r2SCAN meta-GGA gives AuCu2In [P3m1] a lowest optical phonon at the zone centre (negative if imaginary) of 48.48 cm⁻¹.
SevenNet-l3i5 (machine-learned potential) predicts that rock salt ZrN ([110] axis strained uniaxially by -0.8%) has a lowest optical phonon at the zone centre (negative if imaginary) of 452.5 cm⁻¹.
MACE-MPA-0 (machine-learned potential) gives TaSiC2 [P3m1] a lowest optical phonon at the zone centre (negative if imaginary) of 131.2 cm⁻¹.
GFN1-xTB (tight binding) predicts that Ti [P6/mmm] has a lowest optical phonon at the zone centre (negative if imaginary) of -35.12 cm⁻¹.
MACE-MPA-0 (machine-learned potential) gives MoCu2Al [F-43m] a lowest optical phonon at the zone centre (negative if imaginary) of 146.4 cm⁻¹.
GGA-PBE predicts that L12 TiPd3 [Pm-3m] has a lowest optical phonon at the zone centre (negative if imaginary) of 133.6 cm⁻¹.
GGA-PBEsol predicts that Na3As-type Na3P (+1% isotropic strain within the (0001) plane) has a lowest optical phonon at the zone centre (negative if imaginary) of 89.05 cm⁻¹.
GGA-PBEsol gives TaNbN2 [P-6m2] a lowest optical phonon at the zone centre (negative if imaginary) of 183.5 cm⁻¹.
GGA-PBEsol gives antifluorite Na2Se [Fm-3m] a lowest optical phonon at the zone centre (negative if imaginary) of 158.9 cm⁻¹, a mean lattice thermal conductivity at 300 K of 4.269 W/(m K) and a mean lattice thermal conductivity at 300 K with a single isotope of each element of 4.315 W/(m K).
GGA-PBEsol predicts that hexagonal Li3P (ε_biax = +2% in the (0001) plane, all other strains zero) has a lowest optical phonon at the zone centre (negative if imaginary) of 127.0 cm⁻¹.
MACE-MPA-0 (machine-learned potential) gives hexagonal close-packed Lu a lowest optical phonon at the zone centre (negative if imaginary) of 52.54 cm⁻¹.
GGA-PBEsol predicts that high-pressure rhombohedral KO3Cl has a lowest optical phonon at the zone centre (negative if imaginary) of 94.13 cm⁻¹.
r2SCAN meta-GGA predicts that TiWCo6 [P-6m2] has a lowest optical phonon at the zone centre (negative if imaginary) of 131.0 cm⁻¹.
GGA-PBEsol predicts that spinel CdAl2S4 [Fd-3m] has a lowest optical phonon at the zone centre (negative if imaginary) of 96.40 cm⁻¹.
GGA-PBEsol predicts that LaSi2Ge2 [P-3m1] has a lowest optical phonon at the zone centre (negative if imaginary) of 93.77 cm⁻¹, a resistivity from phonons at 300 K (in the basal plane) of 29.32 μΩ cm, a resistivity from phonons at 300 K (along c) of 41.19 μΩ cm, an electron-phonon coupling constant λ of 0.865 and an electrons' mean free path at 300 K of 3.913 nm.
DFT-LDA predicts that cubic SrF2 [Fm-3m] (-1.6% isotropic strain within the (001) plane) has a lowest optical phonon at the zone centre (negative if imaginary) of 255.7 cm⁻¹.
GGA-PBEsol predicts that B3 ZnO (+1.5% isotropic strain within the (001) plane) has a lowest optical phonon at the zone centre (negative if imaginary) of 366.9 cm⁻¹, a mean lattice thermal conductivity at 300 K of 51.87 W/(m K), a lattice thermal conductivity across the c axis at 300 K of 51.48 W/(m K) and a mean lattice thermal conductivity at 300 K with a single isotope of each element of 57.84 W/(m K). Measurements on unstrained ZnO (wurtzite, P63mc) find a thermal conductivity of 0.54 W/(cm K) (approximate value) and a thermal conductivity of 60 W/(m K) (in the basal plane).
MACE-MPA-0 (machine-learned potential) gives TiTaCN [P4/mmm] a lowest optical phonon at the zone centre (negative if imaginary) of 142.3 cm⁻¹.
MEAM (force field) gives diamond (C) ([001] axis strained uniaxially by +0.8%) a lowest optical phonon at the zone centre (negative if imaginary) of 720.9 cm⁻¹.
GFN1-xTB (tight binding) gives ordered AlSb0.25As0.75 [I-42m] a lowest optical phonon at the zone centre (negative if imaginary) of 22.91 cm⁻¹.
PET-OMat-S (machine-learned potential) gives gamma-TiAl (P = 2 GPa) a lowest optical phonon at the zone centre (negative if imaginary) of 267.7 cm⁻¹.
r2SCAN meta-GGA gives ordered RuGe0.5Si0.5 [P4/mmm] a lowest optical phonon at the zone centre (negative if imaginary) of 117.5 cm⁻¹, a resistivity from phonons at 300 K (in the basal plane) of 4.629 μΩ cm, a resistivity from phonons at 300 K (along c) of 6.143 μΩ cm, an electron-phonon coupling constant λ of 0.169 and an electrons' mean free path at 300 K of 34.41 nm.
GGA-PBEsol predicts that rock salt BaS (-1.5% isotropic strain within the (111) plane) has a lowest optical phonon at the zone centre (negative if imaginary) of 150.9 cm⁻¹, a mean lattice thermal conductivity at 300 K of 7.975 W/(m K), a lattice thermal conductivity across the c axis at 300 K of 7.977 W/(m K), a lattice thermal conductivity along the c axis at 300 K of 7.971 W/(m K) and a mean lattice thermal conductivity at 300 K with a single isotope of each element of 8.028 W/(m K).
GGA-PBEsol predicts that fluorite-type CoSi2 [Fm-3m] ([110] axis strained uniaxially by -1%) has a lowest optical phonon at the zone centre (negative if imaginary) of 335.8 cm⁻¹, an electron-phonon coupling constant λ of 0.377 and an electrons' mean free path at 300 K of 10.86 nm.
GGA-PBEsol gives HfNbC2 [P4/mmm] a lowest optical phonon at the zone centre (negative if imaginary) of 192.9 cm⁻¹, a resistivity from phonons at 300 K (in the basal plane) of 21.49 μΩ cm, a resistivity from phonons at 300 K (along c) of 14.55 μΩ cm, an electron-phonon coupling constant λ of 0.609 and an electrons' mean free path at 300 K of 5.971 nm.
r2SCAN meta-GGA predicts that AlB2-type NbB2 (+1% isotropic strain within the (11-20) plane) has a lowest optical phonon at the zone centre (negative if imaginary) of 401.2 cm⁻¹, an electron-phonon coupling constant λ of 0.851 and an electrons' mean free path at 300 K of 6.065 nm. Experiment gives unstrained NbB2 (P6/mmm) an electron–phonon coupling constant of 0.36 (polycrystal, by McMillan's formula, McMillan formula from calorimetric Tc and Debye temperature).
SevenNet-l3i5 (machine-learned potential) gives Ba2YNbO6 [P4/mmm] a lowest optical phonon at the zone centre (negative if imaginary) of -303.8 cm⁻¹.
PET-OMat-S (machine-learned potential) gives MoCoNiCu [I-4m2] a lowest optical phonon at the zone centre (negative if imaginary) of 167.3 cm⁻¹.
GGA-PBEsol predicts that vacancy-ordered double perovskite Cs2TeCl6 has a lowest optical phonon at the zone centre (negative if imaginary) of 42.81 cm⁻¹.
GGA-PBEsol gives WMoGe2Si2 [P4mm] a lowest optical phonon at the zone centre (negative if imaginary) of 137.3 cm⁻¹, a resistivity from phonons at 300 K (in the basal plane) of 22.47 μΩ cm, a resistivity from phonons at 300 K (along c) of 13.43 μΩ cm, an electron-phonon coupling constant λ of 0.105 and an electrons' mean free path at 300 K of 26.54 nm.
DFT-LDA gives Al3NP2 [P3m1] a lowest optical phonon at the zone centre (negative if imaginary) of 88.16 cm⁻¹.
GGA-PBEsol predicts that ScInAlN3 [P3m1] ([0001] axis strained uniaxially by +2%) has a lowest optical phonon at the zone centre (negative if imaginary) of 122.3 cm⁻¹.